1. BaRu4Sn2 (I4/mcm), element: Sn: PET-MAD, harmonic, on a structure that the potential relaxed and DFT didn't lowest zone-center optical phonon frequency (MLIP, imaginary shown as negative) 58 cm-1, ω_max(Γ) (MLIP, no LO-TO splitting) 247 cm-1, lowest phonon frequency at cell-doubling wavevectors from a machine-learning potential (negative if imaginary) 37 cm-1, frequency of the most unstable phonon mode with a machine-learned interatomic potential (negative, or 0 if all modes are stable) 0 cm-1, maximum phonon frequency (machine-learning potential) 259 cm-1, ⟨ωph⟩ (ML potential) 132 cm-1
2. tetragonal PbTiO3 (P4mm): PBEsol on HSE06 bands with spin–orbit coupling hole mobility at 300 K averaged over x, y and z 75.19 cm²/Vs, hole mobility within the (001) plane at 300 K 94.42 cm²/Vs, μh (∥ c, 300 K) 36.73 cm²/Vs
3. BiTeI (P42/mmc): HSE06 calculated minimum vertical gap between the valence and conduction bands 0.91 eV; vs lab value: BiTeI (P-3m1): band gap = 0.38 eV
4. tetragonal AlGa2SbAs2 (I-4m2, no. 119): LDA calculated E_gap 0.15 eV
5. Hf2AlC MAX phase (P63/mmc): phonons alone in r²SCAN, at 300 K r2SCAN electron mean free path at 300 K 11.5 nm
6. CaFeO3 (Pnma): r2SCAN (remark: the magnetic order is undecided) Fermi-level spin polarization magnitude 2 %
7. monoclinic cesium thallium indium chloride (Cs2TlInCl6) (P21/c, no. 14): r²SCAN+rVV10 calculated density 4.03 g/cm³, E_compound − E_competing phases 14 meV per atom, crystal binding energy relative to isolated atoms 3.27 eV/atom
8. ThGeSe (I4/mmm): rev-vdW-DF2 calculated density 8.84 g/cm³, E_compound − E_competing phases -103 meV per atom, electronic DOS g(EF) 0.22 per eV per atom; vs lab value: ThGeSe (phase not stated): density = 8.75 g/cm³ (tetragonal, experimental density)
9. Li4Mg2AlSi (R-3m): r2SCAN atomic volume 17.2 Å^3/atom
10. trigonal SnGe2O6 (P-31m, no. 162), temperature: 300, carriers: electrons, doping: 19: r2SCAN μe (AMSET, 300 K, second-best axis) 341 cm²/Vs, polar optical phonon (POP) fraction of intrinsic electron scattering at 300 K 93 %, polar optical phonon scattering rate of electrons in the pure crystal at 300 K 20.2 per ps, AMSET-calculated mobility at 300 K for an electron concentration of 10¹⁹ cm⁻³ 199 cm²/Vs, electrical conductivity at an electron concentration of 10¹⁹ cm⁻³ and 300 K (AMSET) 318 S/cm, ZT at optimal n-type doping (T = 300 K, assumed κL) 0.10
11. Cu3Tl2In2Ga8 (I4/mmm): r²SCAN with the coupling to phonons electronic heat capacity coefficient γel (r2SCAN functional) 23.11 mJ/(mol K²)
12. ZrGeO4 (I-4m2), at 8 GPa: PBE atomic volume 12.3 Å^3/atom; vs lab value: ZrGeO4 (I41/a) at ambient pressure: volume = 10.41 Å³/atom (diffraction)
13. monoclinic In2ZnSe2S2 (C2, no. 5): vdW-DF-cx calculated minimum vertical gap between the valence and conduction bands 1.08 eV
14. aluminum, -1% strain applied along the [110] axis: r2SCAN atomic volume 15.8 Å^3/atom; vs lab value: unstrained Al (Fm-3m): volume = 16.41 Å³/atom (diffraction)
15. monoclinic palladium dichloride (C2/m, no. 12), temperature: 300, bands: hse06, carriers: holes, doping: 19: AMSET (r²SCAN's bands fitted to HSE06's, with spin-orbit coupling) Fröhlich scattering fraction for holes in the impurity-free crystal at 300 K 72 %, hole POP scattering rate at 300 K (undoped crystal) 41.3 per ps, thermoelectric power from AMSET for 10¹⁹ holes/cm³ at 300 K 388 μV K⁻¹
16. vacancy-ordered double perovskite cesium hexachlorostannate(IV): HSE06@PBE calculated E_gap 4.03 eV; vs lab value: optical gap = 4.89 eV (powder, diffuse reflectance)
17. tetragonal gallium vanadium oxide (GaV2O4) (I41md, no. 109): r²SCAN+U magnetic moment per atom 0.00 μB/atom
18. CsLuTiO4 (P4/nmm): HSE06 calculated E_gap 3.37 eV
19. tetragonal Al3P2As (I-4m2, no. 119): PBEsol direction-averaged hole mass mh (harmonic mean) 0.306 m_0, Voigt–Reuss–Hill shear modulus 43.62 GPa, Hill Young's modulus EH 111.1 GPa, C11 149.2 GPa, C12 34.78 GPa
20. orthorhombic hafnium tin selenide (HfSn3Se8) (Pmmm, no. 47): SevenNet-l3i5 (machine-learned potential) (remark: doubtful: it relaxed to a cell whose proportions differ from the given one's by over 8%) formation energy -0.39 eV/atom
21. monoclinic ordered Sn1.5Ge0.5SiN4 (Pm, no. 6), (100) plane strained biaxially by -1%: HSE06@PBE calculated E_gap 2.31 eV
22. rhombohedral ordered AlP0.5As0.5 (R3m, no. 160): GW (G0W0 from PBE) calculated E_gap 2.08 eV
23. tetragonal yttrium tetraboride (P4/mbm, no. 127): PBE compression modulus 178 GPa; vs lab value: bulk modulus = 185 GPa (powder, high-pressure X-ray diffraction)
24. orthorhombic calcium aluminum silicide (Ca2AlSi2) (Cmcm, no. 63): r2SCAN formation energy -0.48 eV/atom
25. tetragonal BPSe4 (I-4, no. 82): MACE-MPA-0 (machine-learned potential) frequency of the lowest Γ-point optical mode (negative values denote imaginary frequencies) 67.57 cm-1
26. cubic Ca3GeAs (Pm-3m, no. 221): PET-OMat-S (machine-learned potential) longitudinal sound velocity vl (polycrystalline) 4.722 km s⁻¹, transverse acoustic velocity vT in polycrystalline form 2.741 km s⁻¹, Debye temperature from elastic constants 281.2 K
27. Li3MnFe4O8 (P1): r2SCAN calculated E_gap 0.22 eV
28. orthorhombic tantalum cobalt silicide (TaCoSi) (Pnma, no. 62), NM calculation: r2SCAN shear modulus μ 150 GPa, E 377 GPa
29. rhombohedral sodium indium sulfide (NaInS2) (R-3m, no. 166): r²SCAN, fully quasi-harmonic r2SCAN full-QHA average linear CTE at 300 K 20.5 10⁻⁶/K
30. AlBNP (P3m1), +0.5% uniaxial strain along [11-20]: PET-OMat-S (machine-learned potential) atomic volume 11.7 Å^3/atom
31. orthorhombic scandium aluminum nitride (Sc2AlN3) (Immm, no. 71), (001) plane strained biaxially by -1.5%: r2SCAN frequency of the lowest Γ-point optical mode (negative values denote imaginary frequencies) 151.9 cm-1
32. CaFCl (P4/nmm), +0.75% biaxial strain in the (001) plane: r²SCAN+D3(BJ) (remark: doubtful) direction-averaged hole mass mh (harmonic mean) 1.828 m_0